Calculated properties

| Formula | Space group | Functional | Result | lab value |
|---|---|---|---|---|
| CaAlO(BO3) | Ccc2 | DFT-HSE06 | computed least direct gap 6.59 eV | - |
| C6H10CuLi2O11 | P-1 | DFT-HSE06 | computed least direct gap 4.83 eV | - |
| ordered Ba0.5Sr0.5Te0.5Se0.5 | R3m | DFT-HSE06 | computed least direct gap 2.96 eV; computed band gap with spin-orbit coupling 2.16 eV; computed least direct gap with spin-orbit coupling 2.78 eV | - |
| Tl2NbSCl5 | I4mm | DFT-HSE06 | computed least direct gap 2.87 eV; computed band gap with spin-orbit coupling 2.49 eV; computed least direct gap with spin-orbit coupling 2.85 eV | - |
| Si2Se | Cmcm | r2SCANh | computed least direct gap 0.59 eV; computed band gap with spin-orbit coupling 0.58 eV; density 3.18 g/cm³; energy above competing phases 61 meV/atom | - |
| Cd4Al6MoO16 | I-43m | DFT-HSE06 | computed least direct gap 4.89 eV; computed band gap with spin-orbit coupling 4.75 eV | - |
| La2OSBr2 | Pmc2_1 | DFT-HSE06 | computed least direct gap 3.62 eV; computed band gap with spin-orbit coupling 3.51 eV | - |
| C10H20N2O3 | P1 | DFT-HSE06 | computed least direct gap 6.56 eV; computed band gap with spin-orbit coupling 6.53 eV | - |
| TeO3 | R-3c | SCAN | computed least direct gap 1.90 eV | - |
| Ca5O4(OH)2 | P-3m1 | DFT-HSE06 | computed least direct gap 5.76 eV; computed band gap with spin-orbit coupling 5.63 eV | - |
| XeF4 | P2_1/c | DFT-HSE06 | computed least direct gap 5.00 eV; computed band gap with spin-orbit coupling 4.69 eV; computed least direct gap with spin-orbit coupling 4.92 eV | - |
| CaTa2O6 | P-3 | DFT-HSE06 | computed least direct gap 5.88 eV; computed band gap with spin-orbit coupling 5.85 eV | CaTa2O6 (phase not stated): band gap 4.0 eV |
| CaVSbO6 | P-31c | DFT-HSE06 | computed least direct gap 3.24 eV; computed band gap with spin-orbit coupling 3.18 eV; computed least direct gap with spin-orbit coupling 3.23 eV | - |
| Ni(BF4)2 | C2/c | DFT-HSE06 | computed least direct gap 6.48 eV | - |
| Zn2FeScO5 | Pmc21 | r2SCAN+U | computed least direct gap 2.50 eV | - |
| Na2S·5H2O | Cmcm | r2SCAN+rVV10 | computed least direct gap 3.95 eV | - |
| ordered Cs0.5Rb0.5BeBr3 | C2/c | DFT-HSE06 | computed least direct gap 5.71 eV; computed band gap with spin-orbit coupling 5.64 eV | - |
| CaY2O4 | I-42d | DFT-HSE06 | computed least direct gap 6.06 eV | - |
| RbTlB2Br8 | R-3 | r2SCAN+rVV10 | computed least direct gap 4.86 eV; computed band gap with spin-orbit coupling 4.19 eV | - |
| Na2BeB2O5 | C2/c | DFT-HSE06 | computed least direct gap 6.81 eV | - |
| Bi4GeTe7 | P-3m1 | r2SCANh | computed least direct gap 1.37 eV | band gap 0.21 eV (electrical resistivity) |
| LiInAs2O7 | C2 | DFT-r2SCAN | computed least direct gap 3.69 eV | - |
| PbPtH2F8 | C2/m | DFT-HSE06 | computed least direct gap 4.50 eV; computed band gap with spin-orbit coupling 3.97 eV; computed least direct gap with spin-orbit coupling 4.41 eV | - |
| Mg2CrO4 | Pbcm | DFT-HSE06 | computed least direct gap 1.86 eV | - |
| Pb2TcO4 | P4_2/mbc | DFT-HSE06 | computed least direct gap 2.08 eV | - |
| C16H28Mg3N2O24 | P-1 | DFT-HSE06 | computed least direct gap 4.48 eV; computed band gap with spin-orbit coupling 4.48 eV | - |
| Ir2WO6 | P2/c | B3LYP | computed least direct gap 1.20 eV; density 10.94 g/cm³; energy above competing phases 68 meV/atom | - |
| LiCoPO4 | Cc | DFT-HSE06 | computed least direct gap 5.27 eV; density 3.15 g/cm³; energy above competing phases -4 meV/atom | LiCoPO4 (Pnma): optical gap 4.6 eV (powder, main absorption edge in diffuse reflectance) |
| In3SeBr7 | P3m1 | DFT-HSE06 | computed least direct gap 3.14 eV; computed band gap with spin-orbit coupling 2.96 eV; computed least direct gap with spin-orbit coupling 3.00 eV | - |
| FeP2O7 | P-1 | DFT-HSE06 | computed least direct gap 1.98 eV | - |
| Ba2AlRuO6 | R-3m | DFT-r2SCAN | computed least direct gap 1.31 eV | - |
| perovskite KCoF3 | Pm-3m | DFT-HSE06 | computed least direct gap 5.13 eV | - |